HSE06+D3 predicts that TaMo2TcS8 in Cmcm has a formation energy of -1.02 eV atom⁻¹.
r²SCAN gives tetragonal ordered Hf<sub>0.75</sub>Zr<sub>0.25</sub>O<sub>2</sub> in I-42m a dimensionless Fröhlich hole–LO-phonon coupling strength of 3.9 and an electron polaron coupling constant α of 3.0.
r²SCAN gives trigonal Pt<sub>6</sub>La<sub>2</sub>Si in P-3m1 an interband part of Im ε(ω) at a photon energy of 3 eV of 16 and an interband part of Im ε(ω) at a photon energy of 5 eV of 9.7.
GGA-PBEsol predicts that orthorhombic GaTi<sub>2</sub> in Cmcm has a formation energy of -0.39 eV atom⁻¹. Measurements on GaTi2 (P63/mmc) find a formation enthalpy of -117 kJ/mol (by high-temperature direct synthesis calorimetry).
r2SCAN+rVV10 gives an orthorhombic thallium fluoride(201) slab in Pbcm (Tl-terminated, with F, Tl and F beneath) a surface energy γ of 0.27 J/m².
r2SCAN+SOC gives WFe2Ni in P4/mmm (at 7.5 GPa) an electronic density of states near the Fermi level (within about 0.2 eV) of 0.476 states/eV per atom, a largest atomic spin magnetic moment of 1.616 μB and a largest magnitude of the atomic orbital moment μ<sub>L</sub> of 0.049 μB.
r2SCAN+rVV10 gives Ge–Se glass (42 at.% Ge and 58 at.% Se) (remark: a learned potential made the glass; this method failed its lab check; its conductivities tend to be low) a κ<sub>AF</sub>(100 K) of 0.155 W m⁻¹ K⁻¹, a κ<sub>AF</sub>(150 K) of 0.167 W m⁻¹ K⁻¹, a κ<sub>AF</sub>(200 K) of 0.171 W m⁻¹ K⁻¹, a κ<sub>AF</sub>(250 K) of 0.174 W m⁻¹ K⁻¹, a κ<sub>AF</sub>(400 K) of 0.177 W m⁻¹ K⁻¹ and a κ<sub>AF</sub>(500 K) of 0.178 W m⁻¹ K⁻¹.
HSE predicts that rhombohedral Ti<sub>4</sub>BaTe<sub>8</sub> in R-3m has a calculated E<sub>gap</sub> of 0.00 eV.
r2SCAN+rVV10 gives orthorhombic samarium(III) bromide in Cmcm (at 300 K) an a-axis lattice thermal conductivity of 3.3 W m⁻¹ K⁻¹, a lattice contribution to the b-axis thermal conductivity of 0.64 W m⁻¹ K⁻¹ and a phonon thermal conductivity parallel to c of 2.2 W m⁻¹ K⁻¹.
r²SCAN gives Ca2Ir2Zn3Ga in Cm a reflectance at 450 nm of 58 %, a reflectance at 550 nm of 62 %, a reflectance at 633 nm of 61 % and a reflectance at 650 nm of 61 %.
r²SCAN gives monoclinic InCe<sub>2</sub>Na<sub>3</sub>S<sub>6</sub> in C2/m an electric field gradient (EFG) V<sub>zz</sub> at indium nuclei of -1.27 ×10²¹ V/m², an EFG asymmetry parameter η at the In site of 0.12, a magnitude of C<sub>Q</sub>(In) of 23.8 MHz and a position of the highest-frequency peak in the indium NQR spectrum of 3.96 MHz.
r²SCAN predicts that orthorhombic Fe<sub>10</sub>Er<sub>9</sub>Ge<sub>10</sub> in Immm (remark: 4f moments left out) has a highest magnetic moment on any atom of 2.79 μB, a saturation magnetic polarisation J<sub>s</sub> of 0.00 T, a spin polarization ratio at the Fermi energy (absolute value) of 0.00 % and an energy by which FM order is favored over the best competing order of -57 meV per magnetic atom.
r²SCAN predicts that cubic GaRuCoNb in F-43m has a compression modulus of 216 GPa.
r2SCAN+rVV10 with HSE06 band edges gives interstitial Cd in CdZnTe2 in Cm a luminescence band width at 300 K for capture of a hole by the defect with charge 0 of 0.25 eV.
r²SCAN predicts that Na6ZnF8 in Fm-3m has an E_above_hull of 2 meV/atom, a cohesive energy of the solid of 3.89 eV atom⁻¹ and a calculated density of 3.07 g/cm3.
r²SCAN gives tetragonal Hg<sub>2</sub>Mg in I4/mmm a formation energy of -0.13 eV atom⁻¹. In experiments on it, the formation enthalpy is -60.5 kJ/mol (298 K, Knudsen effusion mass spectrometry).
r²SCAN gives monoclinic BiGa<sub>2</sub>AlB<sub>4</sub>O<sub>12</sub> in C2 a wavenumber ν̃ of the most intense IR line of 1223 cm⁻¹, an integrated molar absorption coefficient of the strongest IR band of 2423 km/mol, a total IR intensity of 18875 km/mol and a maximum polar-mode LO frequency ω<sub>LO</sub> of 1441 cm⁻¹.
r2SCAN+rVV10 shifted to the HSE06 gap predicts that Rb2ZnSiTe4 in I-42m has a calculated E<sub>onset</sub> − E<sub>g</sub> of 0.74 eV, a direct-transition absorption onset at α = 10 × 10⁴ cm⁻¹ of 2.86 eV, an optical absorption coefficient for vertical transitions at a wavelength of 589 nm of 0.00 per μm and an ideal solar cell efficiency for a 0.5 μm thick absorber with direct absorption only of 8.9 %.
r²SCAN predicts that 119Sn Mössbauer spectroscopy of tetragonal SnAlAu<sub>2</sub>La in P4/nmm has an isomer shift (IS) at the Sn site relative to CaSnO<sub>3</sub> or SnO<sub>2</sub> of 1.77 mm/s, a Sn quadrupole splitting of -0.40 mm/s, an electric field gradient (EFG) V<sub>zz</sub> at tin nuclei of 4.78 ×10²¹ V/m² and an EFG asymmetry parameter η at the Sn site of 0.00.
r²SCAN predicts that monoclinic ZnCu<sub>2</sub>Ca<sub>2</sub> in C2/c has a bare plasma frequency ω<sub>pl</sub> of 3.92 eV, an RMS Fermi velocity of 5.14 ×10⁵ m/s, a product of resistivity and mean free path of 18.4 ×10⁻¹⁶ Ω m², a minimum plasma energy ħω_p of 3.53 eV, a Drude plasma energy (maximum over directions) of 4.56 eV and a ρ × λ (best axis) of 14.1 ×10⁻¹⁶ Ω m².
r²SCAN predicts that YPt3Ga4 in P4/mmm has a stiffness coefficient c<sub>11</sub> of 146 GPa, a stiffness coefficient c<sub>12</sub> of 118 GPa, a stiffness coefficient c<sub>13</sub> of 132 GPa, a stiffness coefficient c<sub>33</sub> of 176 GPa, a stiffness coefficient c<sub>44</sub> of 35.3 GPa and a stiffness coefficient c<sub>66</sub> of 28.0 GPa.
HSE gives tetragonal MgLaSiH in P4/nmm a calculated E<sub>gap</sub> of 0.00 eV.
r²SCAN gives a hexagonal rhenium diboride(10-10) slab in P6<sub>3</sub>/mmc (ReB<sub>2</sub>-terminated, with ReB<sub>2</sub> beneath) a change in distance of the outermost Re atoms from the slab midplane on relaxation of -0.15 Å and a change in distance of the outermost B atoms from the slab midplane on relaxation of -0.15 Å.
r2SCAN+rVV10 predicts that monoclinic In<sub>2</sub>MgBa<sub>2</sub>Sb<sub>4</sub> in C2/m has a formation energy of -0.72 eV atom⁻¹.